First-principles data

When LiSrUBr6 in P-31c is calculated with r²SCAN+U, the d_NN(Li–Br) is 2.78 Å, the d_NN(U–Br) is 2.93 Å and the d_NN(Sr–Br) is 3.07 Å.
When Sc8CuRuRh2 in I4/mmm is calculated with GGA-PBEsol, the K_0 is 76 GPa.
When NbInSb in Fddd is calculated with r²SCAN, the optical reflectivity R at 450 nm is 53 %, the optical reflectivity R at 550 nm is 51 %, the optical reflectivity R at 633 nm is 53 % and the optical reflectivity R at 650 nm is 52 %.
When RuCd3Sn in R-3m is calculated with r²SCAN+rVV10, the magnetic moment is 0.00 μB per atom.
When ZnIn2Se2S2 in P1 (at 600 K) is calculated with r²SCAN+rVV10, the 50% thermal conductivity accumulation frequency is 35 cm^-1 and the 90% thermal conductivity accumulation frequency is 62 cm^-1.
When RbK5AsBi in P-6m2 is calculated with MACE-MPA-0 (machine-learned potential), the Debye temperature Θ_D from the average sound velocity is 127.2 K.
We ran r²SCAN on Sc2CoRh in Fm-3m and found that its magnetic moment is 0.00 μB per atom.
When SrPbHf2O6 in Imm2 is calculated with r²SCAN+rVV10, the V/N is 13.7 Å³/atom.
We ran r²SCAN on PdPt6Zn2 in C2/m (remark: metallic, and in good metals electrons carry most of the heat) and found that its bulk/shear modulus ratio is 3.95, its P-wave velocity V_P is 4.15 km s⁻¹, its transverse sound velocity is 1.81 km s⁻¹, its Debye sound velocity v_D is 2.04 km s⁻¹, its Debye temperature (Θ_D) is 247 K and its minimal lattice thermal conductivity (k_min) is 0.71 W/m-K.
We ran DD-r²SCANH on scandium-site cobalt in Sc2S3 in R-3c (1 in 16) and found that its calculated widest band gap in the vicinity of the Fermi level is 2.041 eV and its calculated occupied-unoccupied gap is 2.041 eV. In the lab, Sc2S3 (Fddd) shows an optical gap of 2.53 eV (at an unstated temperature, by diffuse reflectance, on a powder).
When 2H-AgAlO2 is calculated with r²SCAN, the ε(0) is 10.0.
We ran r²SCAN on U3Ni3Sn4 in I-43d and found that its avg. Bader charge (U) is 1.35 e, its avg. Bader charge (Ni) is -0.85 e and its avg. Bader charge (Sn) is -0.38 e.
We ran r²SCAN+rVV10 on Y4GeTe4 in C2/m and found that its stiffness matrix element C46 is -4.6 GPa.
When Mn2Pt3Ga in C2/m is calculated with r²SCAN, the product of resistivity and electron mean free path along the least favourable axis is 29.4 ×10⁻¹⁶ Ω m² and the charge-current spin polarization P_j is 28 %.
When LiMnPO4·H2O in Pna21 is calculated with r²SCAN+U, the largest sphere-integrated spin magnetisation is 4.06 μ_B and the energy by which the best altermagnetic configuration is favored over the best non-altermagnetic one is -1.4 meV per magnetic atom.
We ran r²SCAN+rVV10 on C6H4CuN5 in P-1 and found that its intralayer electron effective mass is 9.7 m_0, its electron effective mass for density of states calculations is 8.2 m_0, its electron effective density of states (Nc) at 300 K is 5.9e+20 per cm³, its CB1–CB2 separation is 0.05 eV, its valence-band hole effective mass is 8.9 m_0 and its in-plane hole mass is 6.1 m_0.
When interstitial H in BaSr3F8 in Pm-3m is calculated with r²SCAN with HSE06 band edges, the ZPL (h⁺ capture at q = -1) is 5.06 eV, the lattice reorganization energy λ (h⁺ capture, initial q = -1) is 1.72 eV, the mean phonon energy of the q → q + 1 hole-capture transition with q = -1 is 35 meV, the lower limit on the Huang–Rhys factor for hole capture by a center of charge -1 is 49.1 and the free-to-bound emission peak (radiative hole capture, initial q = -1) is 3.33 eV.
When PbBiO2At in I4mm is calculated with r²SCAN + SOC, the VB spin splitting is 0.00 meV, the conduction-band spin splitting is 400 meV and the spin-splitting coefficient α_CB is 2.5 eV Å.
When YSc2In3Se6 in C2/m is calculated with r²SCAN + SOC (remark: The undoped crystal's own electrons and holes change the coefficient by 10 μV/K or more up to 10¹⁸ per cm³ at 600 K and up to 10¹⁹ at 900 K, and the second set's often at heavier doping and lower temperature too. Those values hang on the gap, and on giving electrons and holes the same relaxation time. r2SCAN usually makes a gap too narrow), the equilibrium electron-hole pair density of the undoped crystal at 300 K is 3.1e+15 per cm³, the equilibrium electron-hole pair density of the undoped crystal at 600 K is 8e+17 per cm³ and the equilibrium electron-hole pair density of the undoped crystal at 900 K is 6.6e+18 per cm³.
We ran GGA-PBEsol on ordered PbS0.25Te0.75 in C2/m (+0.75% uniaxial strain along [010]) (remark: doubtful) and found that its mean electronic dielectric constant ε_∞ is 27.07 and its static refractive index n(0) averaged over directions is 5.203.
When VMnIrPt in Pmmm is calculated with MACE-MPA-0 (machine-learned potential), the G_VRH is 132.8 GPa, the Young's modulus E in the Hill approximation is 331.8 GPa, the Voigt-Reuss-Hill Poisson ratio ν_VRH is 0.249, the longitudinal sound velocity v_l (polycrystalline) is 5.216 km s⁻¹, the S-wave velocity of the polycrystalline material is 3.017 km s⁻¹ and the Debye temperature Θ_D from the average sound velocity is 413.4 K.
We ran GGA-PBEsol on the (101) facet of Ti3IrCo2 in P4/mmm (8.4 Å film) and found that its surface energy per unit area is 2.60 J/m^2.
We ran r²SCAN on LiHoO2 in P21/c (remark: without LO-TO splitting) and found that its highest optical phonon frequency at Γ is 647 cm^-1.
We ran HSE03 on MnPtNi2 in P4/mmm (on the lattice of MnPtPd2) and found that its magnetic moment is 1.61 μB per atom.